Computed values

intermetallic V<sub>2</sub>Rh<sub>5</sub>Ga (Pbam) / DFT (r2SCAN) / energy above hull (E<sub>hull</sub>): 17 meV/atom / E<sub>coh</sub>: 5.43 eV per atom / density of states at the Fermi energy: 0.80 per eV per atom / Sommerfeld constant without mass enhancement: 15.12 mJ/(mol K²) / mass density: 10.51 g/cm³
intermetallic Zr<sub>3</sub>MoCo<sub>8</sub> (R3m) / DFT (r2SCAN) / energy above hull (E<sub>hull</sub>): 75 meV/atom / E<sub>coh</sub>: 5.17 eV per atom / density of states at the Fermi energy: 0.87 per eV per atom / Sommerfeld constant without mass enhancement: 24.7 mJ/(mol K²) / mass density: 8.54 g/cm³
intermetallic YPt<sub>2</sub>Zn (Pnma) / DFT (r2SCAN) / energy above hull (E<sub>hull</sub>): 60 meV/atom / E<sub>coh</sub>: 5.23 eV per atom / density of states at the Fermi energy: 0.46 per eV per atom / Sommerfeld constant without mass enhancement: 4.36 mJ/(mol K²) / mass density: 12.58 g/cm³ / heat of formation with spin-orbit effects included: -0.962 eV per atom
Li<sub>5</sub>Pt<sub>2</sub>Si (lithium platinum silicide) (P-4m2) / DFT (r2SCAN) / energy above hull (E<sub>hull</sub>): 5 meV/atom / E<sub>coh</sub>: 3.59 eV per atom / density of states at the Fermi energy: 0.27 per eV per atom / Sommerfeld constant without mass enhancement: 5.04 mJ/(mol K²) / mass density: 7.06 g/cm³ / heat of formation with spin-orbit effects included: -0.583 eV per atom
Nb3Te4 (P63/m) / r²SCAN+rVV10 / energy above hull (E<sub>hull</sub>): 0.0 meV/atom / E<sub>coh</sub>: 4.89 eV per atom / density of states at the Fermi energy: 0.48 per eV per atom / Sommerfeld constant without mass enhancement: 7.84 mJ/(mol K²) / mass density: 7.20 g/cm³ / heat of formation with spin-orbit effects included: -0.553 eV per atom; vs measured: Sommerfeld coefficient = 18.69 mJ/(mol K²)
intermetallic Ca<sub>2</sub>LaPd (Pnma) / DFT (r2SCAN) / energy above hull (E<sub>hull</sub>): 36 meV/atom / E<sub>coh</sub>: 3.45 eV per atom / density of states at the Fermi energy: 0.96 per eV per atom / Sommerfeld constant without mass enhancement: 9.08 mJ/(mol K²) / mass density: 4.20 g/cm³
Sc<sub>3</sub>SnB (scandium tin boride) (Pm-3m) / DFT (r2SCAN) / energy above hull (E<sub>hull</sub>): 0.0 meV/atom / E<sub>coh</sub>: 4.99 eV per atom / density of states at the Fermi energy: 0.24 per eV per atom / Sommerfeld constant without mass enhancement: 2.85 mJ/(mol K²) / mass density: 4.37 g/cm³ / heat of formation with spin-orbit effects included: -0.688 eV per atom
CaAgAu2Ga (I-4m2) / DFT (r2SCAN) / energy above hull (E<sub>hull</sub>): 79 meV/atom / E<sub>coh</sub>: 3.39 eV per atom / density of states at the Fermi energy: 0.34 per eV per atom / Sommerfeld constant without mass enhancement: 4.05 mJ/(mol K²) / mass density: 9.72 g/cm³ / heat of formation with spin-orbit effects included: -0.474 eV per atom
Sr5Ga9 (R-3m) / DFT (r2SCAN) / energy above hull (E<sub>hull</sub>): 106 meV/atom / E<sub>coh</sub>: 2.95 eV per atom / density of states at the Fermi energy: 0.31 per eV per atom / Sommerfeld constant without mass enhancement: 10.2 mJ/(mol K²) / mass density: 5.29 g/cm³
Na<sub>2</sub>UHf<sub>2</sub>Se<sub>6</sub> (sodium uranium hafnium selenide) (C2/m) / r²SCAN+rVV10 / energy above hull (E<sub>hull</sub>): 39 meV/atom / E<sub>coh</sub>: 4.95 eV per atom / density of states at the Fermi energy: 0.34 per eV per atom / Sommerfeld constant without mass enhancement: 8.8 mJ/(mol K²) / mass density: 6.72 g/cm³ / heat of formation with spin-orbit effects included: -1.499 eV per atom
La<sub>2</sub>Te (lanthanum telluride) (I4/mmm) / r²SCAN+rVV10 / energy above hull (E<sub>hull</sub>): 0.0 meV/atom / E<sub>coh</sub>: 4.89 eV per atom / density of states at the Fermi energy: 0.88 per eV per atom / Sommerfeld constant without mass enhancement: 6.21 mJ/(mol K²) / mass density: 7.07 g/cm³ / heat of formation with spin-orbit effects included: -1.231 eV per atom
Mo2CoPt (Pmmm) / DFT (r2SCAN) / energy above hull (E<sub>hull</sub>): 65 meV/atom / E<sub>coh</sub>: 5.53 eV per atom / density of states at the Fermi energy: 0.47 per eV per atom / Sommerfeld constant without mass enhancement: 4.44 mJ/(mol K²) / mass density: 13.01 g/cm³ / heat of formation with spin-orbit effects included: -0.109 eV per atom
intermetallic HfZr<sub>2</sub>Fe<sub>3</sub> (P4/mmm) / DFT (r2SCAN) / energy above hull (E<sub>hull</sub>): 118 meV/atom / E<sub>coh</sub>: 5.35 eV per atom / density of states at the Fermi energy: 0.38 per eV per atom / Sommerfeld constant without mass enhancement: 5.34 mJ/(mol K²) / mass density: 9.21 g/cm³ / heat of formation with spin-orbit effects included: -0.066 eV per atom
intermetallic MoFe<sub>2</sub>Pt (I-4m2) / DFT (r2SCAN) / energy above hull (E<sub>hull</sub>): 154 meV/atom / E<sub>coh</sub>: 5.21 eV per atom / density of states at the Fermi energy: 0.66 per eV per atom / Sommerfeld constant without mass enhancement: 6.16 mJ/(mol K²) / mass density: 12.3 g/cm³ / heat of formation with spin-orbit effects included: -0.047 eV per atom
CuTe (copper telluride) (P4/nmm) / r²SCAN+rVV10 / energy above hull (E<sub>hull</sub>): 0.0 meV/atom / E<sub>coh</sub>: 3.39 eV per atom / density of states at the Fermi energy: 0.51 per eV per atom / Sommerfeld constant without mass enhancement: 2.38 mJ/(mol K²) / mass density: 7.00 g/cm³ / heat of formation with spin-orbit effects included: -0.070 eV per atom; vs measured: CuTe (Pmmn): cohesive energy = 578 kJ/mol (heats of formation), formation enthalpy = -23.5 kJ/mol (at 298 K, from the electromotive force of cells); CuTe (orthorhombic, Pmmn): density = 7.09 g/cm³ (298 K)
intermetallic La<sub>3</sub>NiRu (Pmmn) / DFT (r2SCAN) / energy above hull (E<sub>hull</sub>): 83 meV/atom / E<sub>coh</sub>: 4.76 eV per atom / density of states at the Fermi energy: 0.83 per eV per atom / Sommerfeld constant without mass enhancement: 9.80 mJ/(mol K²) / mass density: 7.34 g/cm³